Computed values

## rhombohedral Na₂HF (R3̄m)
r2SCAN results
n-type DOS effective mass: 0.57 m0
effective density of states in the conduction band at room temperature: 1.1e+19 per cm³
effective mass of a hole (m*h): 2.0 m0
hole density-of-states effective mass: 7.7 m0
VB effective density of states at room temperature: 5.4e+20 per cm³

## La2NiIrO6 (P-1)
HSE06 results
calculated minimum direct energy gap: 1.64 eV

## RbLaO2 (P63/mmc)
r2SCAN shifted to the HSE06 gap results
photon energy hν at the 1 per micron onset of direct absorption: 5.09 eV
calculated absorption threshold measured from the band-gap energy: 0.12 eV
photon energy hν at the 10 per micron onset of direct absorption: 5.53 eV
direct-transition absorption coefficient α(589 nm): 0.00 per μm
theoretical maximum power conversion efficiency of a 0.5 μm thick solar cell from direct absorption: 0.0 %

## Hf3Pt2PdZnIn2 (Cm), neutral Zn-on-Hf antisite (13-fold site), 27-atom cell
HISS results
remark: doubtful: a label or description may not fit the structure that was computed
electronic DOS in a window of about ±0.4 eV centered on the Fermi energy: 0.309 states/eV per atom

## Zr3AuP (Cmcm)
r2SCAN results
ε′(633 nm): -5.6
imaginary dielectric function ε2(633 nm): 17

## trigonal Zn₂MgN₂ (112̄0) (P3̄m1), 8.3-Å-thick slab
PBEsol results
CBM depth below vacuum: 4.72 eV

## Fm-3m CoSi2(111) on Pm-3m RbAu(110)
r2SCAN+rVV10 with HSE06 band edges results
remark: this method failed a lab check: a barrier's change between two metals on one substrate
Ec − EF at the interface: 0.129 eV
EF − Ev at the interface: 0.0508 eV

## Y3Si2 (Immm)
r2SCAN results
ε′(633 nm): 4.0
imaginary dielectric function ε2(633 nm): 16

## rhombohedral Zr₅C₃N₂ (R3̄m)
r2SCAN results
energy below which phonons contribute half of the electrical resistivity at 77 K: 23 meV

## monoclinic ZnPt₅ (C2/m)
PBEsol results
frequency of the lowest Γ-point optical mode (negative values denote imaginary frequencies): 68.88 1/cm

## orthorhombic HfZnSr₂S₅ (Cmc2₁), p-type conduction
HSE06 + spin-orbit coupling results
thermoelectric power (TEP) at room temperature with doping of 1e+18 per cubic centimetre: 488 μV/K
thermoelectric power (TEP) at room temperature with doping of 1e+19 per cubic centimetre: 295 μV/K
thermoelectric power (TEP) at room temperature with doping of 1e+20 per cubic centimetre: 143 μV/K

## trigonal MgBa₂H₆ (101̄0) (P3̄m1), top layer BaH, then 2 H
r2SCAN results
outward displacement of the outermost Ba atoms relative to the slab centre: -0.24 angstrom
outward displacement of the outermost H atoms relative to the slab centre: 0.03 angstrom

## ScZr4TiSi4 (P4/m)
r2SCAN results
Sc 3d orbital occupancy per atom: 1.8
Sc 3d-band center vs. EF (occupied states): -1.38 eV
Zr 4d orbital occupancy per atom: 3.2
Zr 4d-band center vs. EF (occupied states): -1.98 eV
Ti 3d orbital occupancy per atom: 2.8
Ti 3d-band center vs. EF (occupied states): -1.19 eV

## BaSb3 (C2/m)
r2SCAN + spin-orbit coupling results
remark: The undoped crystal's own electrons and holes change the coefficient by 10 μV/K or more up to 10²⁰ per cm³ at 300 K, up to 10²⁰ at 600 K and up to 10²¹ at 900 K, and the second set's often at heavier doping and lower temperature too. Those values, of which some even have their sign reversed, hang on the overlap, and on giving electrons and holes the same relaxation time. r2SCAN can close a real gap. HSE06 gives these bands no gap
intrinsic thermopower along the third most conductive direction at room temperature: -8 μV/K
intrinsic thermopower along the third most conductive direction at 600 K: -32 μV/K
intrinsic thermopower along the third most conductive direction at 900 K: -52 μV/K

## monoclinic tungsten diarsenide (WAs₂) (C2/m)
r2SCAN results
lattice parameter along the a axis: 9.079 angstrom
lattice parameter b: 3.351 angstrom
cell parameter along the c axis: 7.715 angstrom
D_calc: 10.84 g/cm³
mean NN distance: 2.544 angstrom
lattice angle β of the conventional cell: 119.4 degrees
experiment: a = 9.085, b = 3.318, c = 7.69 Å (powder, X-ray diffraction, on the paper's own axes)

## Co3Ga (I4/mmm)
r2SCAN results
net spin moment: 1.24 μB/atom

## Cs4KPu3Cl12 (Im-3m)
HSE06 results
calculated energy gap for one spin direction: 6.41 eV

## LaZnAl (Ima2)
PBEsol results
electronic DOS in a window of about ±0.2 eV centered on the Fermi energy: 0.482 states/eV per atom
free-carrier plasma energy averaged over all directions: 2.109 eV
ρ0λ averaged over transport directions: 40.27 10⁻¹⁶ Ω m²

## cubic Fe₄MnTa (F4̄3m)
r2SCAN results
absorption cross section per unit volume of a small sphere in water from 400 to 700 nm: 13 μm²/μm³
absorption cross section per unit volume of a small sphere in water from 700 to 1350 nm: 3.6 μm²/μm³

## trigonal GaIn₂AsSb₂ (P3m1), -0.75% biaxial strain parallel to (0001)
SevenNet-0+D3(BJ) (machine-learned potential) results
frequency of the lowest Γ-point optical mode (negative values denote imaginary frequencies): 20.16 1/cm

## hexagonal TlZnNd (P6₃/mmc)
r2SCAN results
remark: metallic, and in good metals electrons carry most of the heat
B/G: 1.40
speed of longitudinal sound waves: 3.71 km/s
transverse sound velocity: 2.24 km/s
Debye sound velocity vD: 2.48 km/s
characteristic Debye temperature Θ: 254 K
minimum lattice thermal conductivity κ_min: 0.54 W m⁻¹ K⁻¹

## orthorhombic AlZnAsS (Pmn2₁)
r2SCAN results
D_calc: 3.90 g/cm³
energy relative to the most stable decomposition products: 8 meV/atom
cohesion energy: 3.52 eV per atom

## monoclinic NpSbSe₄ (C2/m)
r2SCAN+rVV10 results
Np 6d projected DOS at the Fermi level (states/eV per Np atom): 0.32
Np 5f projected DOS at the Fermi level (states/eV per Np atom): 0.41
Sb 5s projected DOS at the Fermi level (states/eV per Sb atom): 0.48
Sb 5p projected DOS at the Fermi level (states/eV per Sb atom): 0.050
Se 4p projected DOS at the Fermi level (states/eV per Se atom): 0.38

## LuNi3Cu2 (R3m)
r2SCAN results
G: 67 GPa
tensile modulus: 177 GPa